compound, symmetry, functional, incompressibility [GPa], expt.
Ca5MgPd6, Immm, r2SCAN, 65, -
orthorhombic FeSe2, -, revPBE+D3, 135, "bulk modulus 114.1 GPa (marcasite-type orthorhombic, single crystal, 300 K, single-crystal X-ray microdiffraction in diamond anvil cell)"
Mo7S13, "Pmn21, orthorhombic", r2SCAN+D4, 47, -
Sr2PdCuGa4, Amm2, r2SCAN, 57, -